{"compound": "InGaSb4", "space_group": "R3m", "method": "r²SCAN+rVV10", "magnetic moment [μB/atom]": 0.00}
{"compound": "Ti2FeIr2PdAl2", "space_group": "P-4m2, #115", "method": "PBEsol+SOC", "magnetic moment [μB/atom]": 0.07}
{"compound": "PdPtTl2", "space_group": "Cmcm", "method": "r2SCAN", "magnetic moment [μB/atom]": 0.00}
{"compound": "Cu2TaSe4", "space_group": "P-42m, #111", "method": "r²SCAN+rVV10", "magnetic moment [μB/atom]": 0.10}
{"compound": "Zr13N15", "space_group": "P-1, #2", "method": "r2SCAN", "magnetic moment [μB/atom]": 0.00}
{"compound": "NaCl-type indium monotelluride", "method": "r²SCAN+rVV10", "magnetic moment [μB/atom]": 0.00}
{"compound": "LiAgMnCl6", "space_group": "P-31c, #163", "method": "r²SCAN+U", "magnetic moment [μB/atom]": 0.33}
{"compound": "PtCo2PdNi4", "space_group": "Pmmm, #47", "system": "[100] axis strained uniaxially by +1%", "method": "MS-PBEl", "remark": "doubtful: the cells may be in different spin or electronic states, so their differences needn't come from the stated change", "magnetic moment [μB/atom]": 0.96}
{"compound": "Sr2MgTeO6", "space_group": "R-3m", "method": "r2SCAN", "magnetic moment [μB/atom]": 0.00}
{"compound": "TlCu2SbS4", "space_group": "C222, #21", "method": "HSE06", "magnetic moment [μB/atom]": 0.00}
{"compound": "La3Sn", "space_group": "Cmcm, #63", "method": "r2SCAN", "magnetic moment [μB/atom]": 0.00}
{"compound": "Sc2MnH6", "space_group": "Fm-3m, #225", "method": "r2SCAN", "magnetic moment [μB/atom]": 0.07}
{"compound": "CrGa", "space_group": "Cmcm, #63", "method": "WC", "magnetic moment [μB/atom]": 0.40}
{"compound": "ZnCrF6", "space_group": "R-3, #148", "system": "[0001] axis strained uniaxially by +1.2%", "method": "mBJ", "magnetic moment [μB/atom]": 0.25}
{"compound": "PbBiAuS3", "space_group": "R3m, #160", "method": "rev-vdW-DF2", "magnetic moment [μB/atom]": 0.00}
{"compound": "Co2PuI8", "space_group": "P-1, #2", "method": "r²SCAN+U+rVV10", "magnetic moment [μB/atom]": 0.91}
{"compound": "beta-CrPO4", "space_group": "Cmcm", "system": "spins ferromagnetic", "method": "mBJ", "magnetic moment [μB/atom]": 0.50}
{"compound": "MnFeIr6Al4", "space_group": "C2/m, #12", "method": "r²SCAN+rVV10", "magnetic moment [μB/atom]": 0.75}
{"compound": "Al2VBr8", "space_group": "C2/m, #12", "method": "r²SCAN+U+rVV10", "magnetic moment [μB/atom]": 0.00}
{"compound": "Sr2PaCl8", "space_group": "C2/m, #12", "method": "r²SCAN+rVV10", "magnetic moment [μB/atom]": 0.09}
{"compound": "KPd8Se4Br8", "space_group": "P-4m2, #115", "method": "r2SCAN", "magnetic moment [μB/atom]": 0.00}
{"compound": "Sc4Zn3Ga", "space_group": "R-3m, #166", "method": "r2SCAN", "magnetic moment [μB/atom]": 0.00}
{"compound": "L12 Pt3Fe", "space_group": "Pm-3m, #221", "method": "AM05", "magnetic moment [μB/atom]": 1.09, "measured": "Fe0.25Pt0.75 (alloy, Fm-3m): saturation moment per atom 0.94 μB (4.2 K, magnetization)"}
{"compound": "BaV4O9", "space_group": "P4/n", "method": "r²SCAN+U", "magnetic moment [μB/atom]": 0.00}